DFT results

Within r2SCAN+rVV10, LaY2In3Te6 [C2/m, No. 12] (300 K) is found to have a lattice thermal conductivity of 1.0 W/(m K), an isotopically pure lattice thermal conductivity of 1.0 W/(m K), a lattice thermal conductivity in 100 nm grains of 0.81 W/(m K), a lattice thermal diffusivity of 0.84 mm²/s, an isochoric heat capacity of 1.19 MJ/(m³ K) and a heat capacity weighted anharmonic linewidth percent of frequency of 3.6. langasite-type Sr3Ga3TaSi2O14 (300 K) was studied in DFT (r2SCAN), where its lattice thermal conductivity (a) equals 1.4 W/(m K), its lattice thermal conductivity (b) equals 1.4 W/(m K) and its lattice thermal conductivity (c) equals 2.4 W/(m K). AgInTeSe [I2_12_12_1, No. 24] (300 K) was studied in r2SCAN+rVV10, where its lattice thermal conductivity equals 0.71 W/(m K), its isotopically pure lattice thermal conductivity equals 0.71 W/(m K), its lattice thermal conductivity in 100 nm grains equals 0.57 W/(m K), its lattice thermal diffusivity equals 0.54 mm²/s, its isochoric heat capacity equals 1.32 MJ/(m³ K) and its heat capacity weighted anharmonic linewidth percent of frequency equals 6.5. β-MoB [Cmcm, No. 63] (600 K) was studied in DFT (r2SCAN) (remark: metallic, and in good metals electrons carry most of the heat; by r2SCAN, their part is 58 W/(m K) at 300 K; the lattice part leaves out scattering by electrons, so may be too high), where its lattice thermal conductivity (a) equals 24 W/(m K), its lattice thermal conductivity (b) equals 19 W/(m K) and its lattice thermal conductivity (c) equals 22 W/(m K). Within DFT (r2SCAN), BaPdRhO6 [P312] (at 600 K) is found to have a lattice thermal conductivity of 2.7 W/(m K), an isotopically pure lattice thermal conductivity of 2.8 W/(m K), a lattice thermal conductivity in 100 nm grains of 2.5 W/(m K), a lattice thermal diffusivity of 1.1 mm²/s, an isochoric heat capacity of 2.56 MJ/(m³ K) and a heat capacity weighted anharmonic linewidth percent of frequency of 2.7. Measurements on CuInTe2 (I-42d) find a thermal conductivity of 5.9 W/(m K) (300 K, less the electrons' part, lattice part). Within r2SCAN+rVV10, CuInTe2 [Pmn2_1, No. 31] (300 K) is found to have a lattice thermal conductivity of 5.3 W/(m K), an isotopically pure lattice thermal conductivity of 5.3 W/(m K), a lattice thermal conductivity in 100 nm grains of 2.7 W/(m K), a lattice thermal diffusivity of 3.9 mm²/s, an isochoric heat capacity of 1.34 MJ/(m³ K) and a heat capacity weighted anharmonic linewidth percent of frequency of 2.0. Sr3B2S6 [C2/c] (at 600 K) was studied in DFT (r2SCAN), where its lattice thermal conductivity (a) equals 0.98 W/(m K), its lattice thermal conductivity (b) equals 0.88 W/(m K) and its lattice thermal conductivity (c) equals 0.83 W/(m K). SnGe2O4 [P4_2/mbc, No. 135] (300 K) was studied in DFT (r2SCAN), where its lattice thermal conductivity (a) equals 7.6 W/(m K), its lattice thermal conductivity (b) equals 7.6 W/(m K) and its lattice thermal conductivity (c) equals 12 W/(m K). NaCa2Al2(PO4)2(OH)F4·2H2O [P21/m] (at 300 K) was studied in DFT (r2SCAN), where its lattice thermal conductivity (a) equals 3.1 W/(m K), its lattice thermal conductivity (b) equals 2.5 W/(m K) and its lattice thermal conductivity (c) equals 2.3 W/(m K). BeSnAsP [I2_12_12_1, No. 24] (600 K) was studied in DFT (r2SCAN), where its lattice thermal conductivity (a) equals 11 W/(m K), its lattice thermal conductivity (b) equals 11 W/(m K) and its lattice thermal conductivity (c) equals 10 W/(m K). orthorhombic SmCrO3 (300 K) was studied in r2SCAN+U, where its lattice thermal conductivity (a) equals 8.7 W/(m K), its lattice thermal conductivity (b) equals 9.9 W/(m K) and its lattice thermal conductivity (c) equals 9.8 W/(m K). Ba2Si3O8 [P2_1, No. 4] (600 K) was studied in DFT (r2SCAN), where its lattice thermal conductivity (a) equals 1.0 W/(m K), its lattice thermal conductivity (b) equals 1.6 W/(m K) and its lattice thermal conductivity (c) equals 0.96 W/(m K). Within DFT (r2SCAN), calcite-type ScBO3 [R-3c, No. 167] (600 K) is found to have a lattice thermal conductivity of 8.5 W/(m K), an isotopically pure lattice thermal conductivity of 8.7 W/(m K), a lattice thermal conductivity in 100 nm grains of 6.9 W/(m K), a lattice thermal diffusivity of 2.4 mm²/s, an isochoric heat capacity of 3.50 MJ/(m³ K) and a heat capacity weighted anharmonic linewidth percent of frequency of 2.5. Within r2SCAN+U, V2MoF8 [C2/m, No. 12] (300 K) is found to have a lattice thermal conductivity of 5.7 W/(m K), an isotopically pure lattice thermal conductivity of 5.7 W/(m K), a lattice thermal conductivity in 100 nm grains of 4.2 W/(m K), a lattice thermal diffusivity of 2.1 mm²/s, an isochoric heat capacity of 2.72 MJ/(m³ K) and a heat capacity weighted anharmonic linewidth percent of frequency of 2.3. Within r2SCAN+U, AgZnFeF6 [P-31c, No. 163] (300 K) is found to have a lattice thermal conductivity (a) of 1.9 W/(m K), a lattice thermal conductivity (b) of 1.9 W/(m K) and a lattice thermal conductivity (c) of 0.98 W/(m K). Within DFT (r2SCAN), Mg3CdO4 [Cmmm] (at 600 K) is found to have a lattice thermal conductivity of 4.4 W/(m K), an isotopically pure lattice thermal conductivity of 4.4 W/(m K), a lattice thermal conductivity in 100 nm grains of 3.5 W/(m K), a lattice thermal diffusivity of 1.2 mm²/s, an isochoric heat capacity of 3.76 MJ/(m³ K) and a heat capacity weighted anharmonic linewidth percent of frequency of 5.9. Within r2SCAN+rVV10, TiP2O6F2 [P-3, No. 147] (300 K) is found to have a lattice thermal conductivity (a) of 4.9 W/(m K), a lattice thermal conductivity (b) of 4.9 W/(m K) and a lattice thermal conductivity (c) of 1.2 W/(m K).